Calculated properties

| compound | symmetry | system | measured | theory | atomic volume [A^3/atom] |
|---|---|---|---|---|---|
| tetragonal Mg₃In₂Bi | P4/mmm | - | - | r2SCAN | 24.1 |
| YPdZnGa2 | I-4m2 | - | - | PBEsol | 17.7 |
| Cs2CdSnI6 | Fm-3m | - | - | r2SCAN+rVV10 | 44.0 |
| orthorhombic Y₂Pt₂Cu | Immm | - | - | r2SCAN | 20.1 |
| tetragonal Mg₄SnO₅ | I4 | - | - | SOGGA | 11.4 |
| tetragonal LaGaSi | I4₁md | - | - | r2SCAN+rVV10 | 22.2 |
| NiAs-type MgTe | - | - | MgTe (P63mc): volume 33.00 Å³/atom (diffraction) | WC | 26.5 |
| cubic HfZr₃BN₃ | Pm3̄m | - | - | r2SCAN | 12.5 |
| cubic LuPt₂Al | Fm3̄m | - | - | PET-OMAD-S (machine-learned potential) | 16.9 |
| CsCl-type CoSi | - | - | - | r2SCAN | 10.5 |
| monoclinic CsCO₂F | P2₁/m | - | - | r2SCAN | 21.7 |
| cubic NbCoRhIn | F4̄3m | - | - | r2SCAN | 15.6 |
| Co8Zn3Ge5 | Pm-3m | - | - | r2SCAN | 11.6 |
| VFePd4 | Pmmm | - | - | r2SCAN | 14.3 |
| SiO2 | P6222 | - | volume 13.23 Å³/atom (diffraction) | r2SCAN | 13.7 |
| tetragonal MoC | I4₁md | - | - | LDA | 10.0 |
| orthorhombic NaYCo₂F₈ | Cmmm | - | - | r2SCAN+U | 13.4 |
| tetragonal TiTa₄Fe₅ | P4/mmm | (001) plane strained biaxially by +1.2% | - | PET-OMat-S (machine-learned potential) | 14.3 |
| monoclinic Y₂MgRuO₆ | P2₁/m | - | - | r2SCAN | 12.1 |
| K3MgPu2O9 | P-3m1 | - | - | r2SCAN | 14.2 |
| tetragonal La₂CoNi₃As₄ | P4̄m2 | - | - | r2SCAN | 17.1 |
| orthorhombic Hg₂TeI | Ima2 | - | - | r2SCAN+rVV10 | 34.9 |
| monoclinic BaFeN₂ | C2/c | - | - | r2SCAN | 16.3 |
| tetragonal RbCO | I4/mmm | - | - | r2SCAN | 18.4 |
| LaCdIn5 | P4/mmm | - | - | r2SCAN | 27.2 |
| NiAs-type PtPb | - | - | volume 21.49 Å³/atom (diffraction) | r2SCAN | 22.3 |
| rhombohedral In₂O₃ | R3̄ | - | In2O3 (R-3c): volume 12.61 Å³/atom (diffraction) | HSE06 | 13.1 |
| nevskite (BiSe) | P-3m1 | - | BiSe (Fm-3m): volume 26.87 Å³/atom (diffraction) | r2SCAN+D3(BJ) | 30.0 |
| Cs4Cu3Ag | Pmm2 | +2% biaxial strain in the (001) plane | - | HISS | 44.1 |
| rhombohedral AgTaO₃ | R3̄c | - | AgTaO3 (R3c): volume 12.10 Å³/atom (diffraction) | MACE-MPA-0 (machine-learned potential) | 12.5 |
| orthorhombic AcSCl | Pbca | - | - | r2SCAN+rVV10 | 30.6 |
| tetragonal CaPdAuSn₂ | P4/nmm | - | - | r2SCAN | 23.1 |